First-principles data

* C2H8Mn2N2Se2 in Pbca: r2SCAN+rVV10 energy offset ΔE to the next same-spin valence band 0.00 eV
* rhombohedral Li₂Cu₂Pd in R-3m, rhombohedral: DFT (PBEsol) incompressibility 81 GPa
* h-BN, strontium substituting for boron: r2SCAN+rVV10 with HSE06 band edges zero-phonon energy for electron capture at a centre of charge 0 2.94 eV, lattice reorganization energy λ (e⁻ capture, initial q = 0) 0.53 eV, vertical emission energy for radiative electron capture by the 0 state 2.41 eV, emission bandwidth at room temperature for electron capture by a center of charge 0 0.59 eV
* tetragonal In₆Ca in P4/nbm, tetragonal: DFT (r2SCAN) ΔHf -0.25 eV atom⁻¹
* orthorhombic CoLaGe in Pnma, orthorhombic: DFT (r2SCAN) dNN(Co–Ge) 2.51 Å, dNN(La–Co) 2.94 Å
* tetragonal MoCs₃F₈ in I-42m, tetragonal: r2SCAN+U average Bader volume of Cs 35.8 Å3, average Bader volume of Mo 8.5 Å3, average Bader volume of F 14.2 Å3
* tetragonal NbFr₂IBr₅ in I4mm, tetragonal: r2SCAN+rVV10 mn* parallel to the (001) plane 1.7 m0, electron effective mass along c 4.8 m0
* double perovskite TaScBa₂O₆: hybrid DFT (HSE06) calculated bandgap energy 4.68 eV [experiment: band gap = 4.66 eV (powder, diffuse reflectance)]
* rhombohedral PbZnF₆ in R-3, rhombohedral, (10-10) face, thickness t = 7.6 Å: sX-LDA surface IP 10.57 eV
* orthorhombic Ni₁₀ScSr in Pmmm, orthorhombic: DFT (r2SCAN) ΔHf -0.12 eV atom⁻¹
* Ti3Zn in Pm-3m: DFT (r2SCAN) ΔHf -0.11 eV atom⁻¹
* BaS(100)/CsICl₂(12-32) junction: r2SCAN+rVV10 with HSE06 band edges VBM of BaS relative to CsICl₂ 1.92 eV, CBM of BaS relative to CsICl₂ 1.78 eV
* triclinic CuP₁₀ in P-1, triclinic, (-111) face, P termination above 2 Cu, from the bulk band edges: hybrid DFT (HSE06) surface IP 5.29 eV
* cubic ZnSc₃N in Pm-3m, cubic: hybrid DFT (HSE06) calculated bandgap energy 0.00 eV
* MnSiO3 in P21/c: DFT (r2SCAN) local spin moment on Mn 4.19 μ_B
* tetragonal TiLaAs in P4/nmm, tetragonal: HSEsol lowest Γ-point phonon frequency excluding acoustic modes (imaginary reported as negative) 89.82 cm⁻¹
* ZrSnSe4, sheet, +1% biaxial strain in its plane: r2SCAN+rVV10 calculated bandgap energy 0.00 eV
* hexagonal Fe₃Sc₂Si in P6₃/mmc, hexagonal: DFT (r2SCAN) lattice vibrational free energy at 50 K 42 meV per atom, lattice vibrational free energy at 100 K 40 meV per atom, lattice vibrational free energy at 200 K 29 meV per atom, lattice vibrational free energy at 298 K 7 meV per atom, lattice vibrational free energy at 600 K -100 meV per atom, lattice vibrational free energy at 1000 K -301 meV per atom
* cubic Bi₂Au in Pa-3, cubic: r2SCAN+rVV10 volume 27.9 Å³/atom
* monoclinic Ba₃SiF in C2/m, monoclinic: r2SCAN+rVV10 single-crystal elastic constant C44 12.6 GPa, single-crystal elastic constant C55 5.9 GPa, single-crystal elastic constant C66 13.6 GPa, single-crystal elastic constant C15 -2.2 GPa, single-crystal elastic constant C25 3.6 GPa, single-crystal elastic constant C35 0.5 GPa
* triclinic LaNCl₃ in P-1, triclinic: r2SCAN+rVV10 shifted to the HSE06 gap long-wavelength refractive index 1.71, ε_inf 2.92, n(589 nm) 1.74, birefringence in the long-wavelength limit 0.053, refractive-index anisotropy at 589 nm 0.056, reciprocal dispersive power 40
* walstromite (Ca₂BaSi₃O₉), temp. 300 K: DFT (r2SCAN) force from third-order IFCs as % of that from second-order IFCs at classical thermal displacements 14, 100 × τ_4ph⁻¹/τ_total⁻¹ for heat-carrying modes 9, percentage contribution of tunneling to thermal conductivity 16
* tetragonal Ni₄ZrSc₅ in P4/mmm, tetragonal: DFT (r2SCAN) number of 3d electrons per scandium atom in filled states 1.9, band center ε_3d − EF of occupied Sc states -1.97 eV, number of 4d electrons per zirconium atom in filled states 3.3, band center ε_4d − EF of occupied Zr states -1.02 eV, number of 3d electrons per nickel atom in filled states 8.9, band center ε_3d − EF of occupied Ni states -2.10 eV
* Li(N2H4)2(BH4) in Pca21: r2SCAN+rVV10 effective electron mass in the a direction 0.91 m0, conduction-band effective mass along b 4.1 m0, electron effective mass along c 5.4 m0